Crystal; Space group; Case; Method; Remark; Result; expt.
Si, doped with 10^17.9 cm⁻³ B, grown at 1200 °C; -; -; r²SCAN; in holes, at the solubility limit; log10 of the doping limit per cm³ 20.15; -
ZnBe2N2; P2/m; -; DFT-r2SCAN; -; formation energy -0.73 eV per atom; -
SrLaTaO5; C2/m; -; r²SCAN+rVV10; -; "density 7.50 g/cm³; cohesive energy 7.10 eV/atom"; -
Ga2Er; No. 191; -; r²SCAN, quasi-harmonic to first order; -; "mean linear thermal expansion at 300 K by r2SCAN 13.1 10⁻⁶/K; mean linear thermal expansion from 300 to 1000 K by r2SCAN 13.4 10⁻⁶/K; mean Grüneisen parameter at 300 K by r2SCAN 1.60; thermal pressure coefficient at 300 K by r2SCAN 3.16 MPa/K"; -
cubic perovskite BaGeO3; -; -; DFT-PBEsol; -; volume 12.1 Å³ per atom; -
Zn2Li3NaI8; No. 11; -; r²SCAN+rVV10; -; "density 4.36 g/cm³; energy above competing phases 4 meV/atom; cohesive energy 2.58 eV/atom"; -
LiHSe; No. 40; -; DFT-PBE; -; net magnetic moment 0.00 μB per atom; -
InCaBr3; No. 63; -; r²SCAN+rVV10; -; "hole mass in the heaviest direction 2.13 mₑ; holes' distance to the next band at their edge 0.90 eV; electrons' least distance to the next band, among the states near their edge 0.74 eV; holes' least distance to the next band, among the states near their edge 0.41 eV; distance from the electrons' edge to the other spin's 0.00 eV; distance from the holes' edge to the other spin's 0.00 eV"; -
Ti2HfCN2; I4/mmm; -; MACE-MPA-0 (machine-learned potential); -; lowest optical phonon at the zone centre (negative if imaginary) 167.8 cm⁻¹; -
As2O3; No. 7; -; r²SCAN+D4; -; density 3.75 g/cm³; As2O3 (cubic, Fd-3m): density 3.865 g/cm³
Ga2PtBa4; No. 164; -; DFT-PBEsol; -; "logarithmic mean energy of the phonons that couple 6.7 meV; product of λ and the phonons' mean square energy 14 meV²"; -
NbLiF6; No. 225; -; DFT-r2SCAN; -; "density 2.97 g/cm³; energy above competing phases -80 meV/atom; cohesive energy 5.04 eV/atom"; -
Mg3ThC; No. 63; -; DFT-PBEsol; -; net magnetic moment 0.00 μB per atom; -
InO2H; No. 31; -; DFT-r2SCAN; -; "density 6.11 g/cm³; energy above competing phases -3 meV/atom; cohesive energy 4.18 eV/atom"; density 6.25 g/cm³ (X-ray density)
Sr3AsN; No. 62; -; r²SCAN+rVV10; -; net magnetic moment 0.00 μB per atom; -
OsCdF6; No. 148; -; DFT-r2SCAN; -; net magnetic moment 0.00 μB per atom; -
NbCsCl6; No. 186; -; r²SCAN+rVV10; -; volume 32.4 Å³ per atom; -
W2BeF8; No. 5; -; r²SCAN+U; -; formation energy -2.68 eV per atom; -
Bi3Sn3Ir2; No. 148; -; DFT-r2SCAN; -; "shear modulus 17 GPa; Young's modulus 47 GPa"; -
Pd; -; -; r²SCAN+rVV10; -; volume 14.8 Å³ per atom; volume 14.75 Å³/atom (diffraction)
pyrite-type OsS2; -; -; DFT-PBEsol; -; bulk modulus 221 GPa; -
VTlHBr2; No. 63; -; DFT-HSE06; -; volume 25.6 Å³ per atom; -
Bi3Sn4; No. 166; non-spin-polarized; r²SCAN+rVV10; -; "density 8.50 g/cm³; cohesive energy 2.99 eV/atom; states at Fermi level 0.424 per eV per atom"; -
TiSBr; No. 216; double counting: following, kelvin: 600; PBEsol+DMFT at 600 K; -; magnetic ions' share of the states at the poorer edge of the gap by DMFT, taken as 0 if there is no gap or a wide band sets it 0.0 %; -